## Hf4CuSnC2 (P-6m2)
r2SCAN results
nearest-neighbour bond length d(Hf–C): 2.26 Å
nearest-neighbour bond length d(Hf–Cu): 2.79 Å
nearest-neighbour bond length d(Hf–Sn): 3.06 Å

## NaAu(CN3S2)2·3H2O (P-1)
HSE06 results
calculated min. direct gap: 3.28 eV
calculated Eg^SOC: 2.78 eV
calculated minimum direct band gap with spin-orbit coupling: 3.13 eV

## Pr2O2S (P-3m1)
r2SCAN results
main component Vzz of the EFG tensor at O: -1.25 ×10²¹ V/m²
EFG asymmetry parameter η at the O site: 0.00
O quadrupolar coupling magnitude: 0.772 MHz
highest nuclear quadrupole resonance frequency of oxygen: 0.232 MHz
main component Vzz of the EFG tensor at S: 1.00 ×10²¹ V/m²
EFG asymmetry parameter η at the S site: 0.00

## C12H12AgNO3S (P21)
r2SCAN+rVV10 results
electron effective mass along [010]: 1.4 m_e
electron mass in a direction 5° away from the perpendicular to the b–c plane: 7.8 m_e
effective electron mass at 5° to the c direction: 39 m_e

## K2BeSnCl6 (R3)
r2SCAN+rVV10 results
nearest-neighbour bond length d(Be–Cl): 1.93 Å
nearest-neighbour bond length d(Sn–Cl): 2.52 Å
nearest-neighbour bond length d(K–Cl): 3.09 Å

## FeO (P42/mmc)
HSE06 results
HSE06 mean altermagnetic band splitting: 0.910 eV

## hcp Al (P63/mmc)
BEEF-vdW results
cell volume per atom: 16.4 Å³/atom
observed: Al (Fm-3m): volume = 16.60 Å³/atom (diffraction)

## YTiSi (P4/nmm)
r2SCAN results
density of electronic states at εF: 0.40 per eV per atom

## orthorhombic AIS, S(2p) photoemission peak, reference: 2H-TaS2, in space group 194
r2SCAN results
EB referred to the valence-band maximum (VBM): 161.21 eV
XPS binding energy shift: 0.40 eV
core-level binding energy shift due to initial-state effects: -0.06 eV
core-hole screening contribution to the binding energy shift: 0.46 eV

## Ti8Nb2CrSb5 (I422)
r2SCAN results
N_3d(EF) of Ti in states/(eV·Ti atom): 1.09
N_4d(EF) of Nb in states/(eV·Nb atom): 0.89
N_3d(EF) of Cr in states/(eV·Cr atom): 0.88
N_5s(EF) of Sb in states/(eV·Sb atom): 0.012
N_5p(EF) of Sb in states/(eV·Sb atom): 0.092

## CuSbS (Pnma), (100) surface
r2SCAN+rVV10 results
surface energy σ: 0.57 J m-2

## R3c ZnSnO3(11-20) on Fd-3m Si(110)
r2SCAN+rVV10 with HSE06 band edges results
valence band step from Si to ZnSnO3: -2.65 eV
conduction band step from Si to ZnSnO3: -0.616 eV

## KNpF5 (C2/c)
r2SCAN+U results
energy above hull (E_hull): 115 meV per atom
volumetric mass density: 3.93 g/cm³

## Lu2Ge2O7 (P41212)
r2SCAN results
K0: 157 GPa

## SnH6C2OSF2 (P-1)
r2SCAN+rVV10 shifted to the HSE06 gap results
zero-frequency electronic refractive index: 1.69
electronic contribution to the dielectric constant: 2.87
refractive index at 589 nm: 1.72
long-wavelength birefringence: 0.099
Δn(589 nm): 0.108
constringence: 34

## NaGaSe2O8 (C2/m), keeping the AgGaSe2O8 lattice
HSE06 results
calculated smallest direct gap: 5.102 eV

## Ga4Sb3As (I-42m), substitutional Ce on the Ga site (Ce_{Ga})
r2SCAN+rVV10 with HSE06 band edges results
number of unpaired electrons in the 0 charge state: 1

## stibnite Sb2S3 (Pnma), Zr substituting for Sb (3-fold site), 1 in 16
optB86b-vdW results
remark: doubtful: it includes the strain energy of another functional's geometry
substitutional energy: -2.90 eV

## Y3Ni4Al2 (C2/m)
r2SCAN results
N_4d(EF) of Y in states/(eV·Y atom): 0.62
N_3d(EF) of Ni in states/(eV·Ni atom): 0.42
N_3p(EF) of Al in states/(eV·Al atom): 0.49

## brownmillerite Sr2ScGaO5, neutral Ga vacancy (V_{Ga}), under gallium-rich conditions
r2SCAN results
formation energy of the unrelaxed defect: 10.02 eV
total moment difference (final − initial): 1 μB

## AgCo5S8 (F-43m)
r2SCAN results
N_4d(EF) of Ag in states/(eV·Ag atom): 0.17
N_3d(EF) of Co in states/(eV·Co atom): 0.35
N_3p(EF) of S in states/(eV·S atom): 0.29

## InSn4As5 (R3m)
r2SCAN+rVV10 results
average partial charge on indium by Bader partitioning: 0.82 e
average partial charge on tin by Bader partitioning: 0.68 e
average partial charge on arsenic by Bader partitioning: -0.70 e

## Zr3Cu4P2 (P-62m)
r2SCAN results
cell volume per atom: 14.9 Å³/atom

## double perovskite Ba2YSbO6, substitutional Mg on the Y site (Mg_{Y})
r2SCAN with HSE06 band edges results
zero-phonon line (ZPL) for electron capture at q = 0: 4.89 eV
lattice relaxation energy for electron capture by the 0 charge state: 1.04 eV
average phonon energy ⟨ħω⟩ for electron trapping at a defect of charge 0: 50 meV
lower bound on the Huang–Rhys factor S for electron capture in charge state 0: 20.6
classical barrier for nonradiative electron capture in the 0 charge state: 3.58 eV
emission peak energy for radiative electron capture in charge state 0: 3.85 eV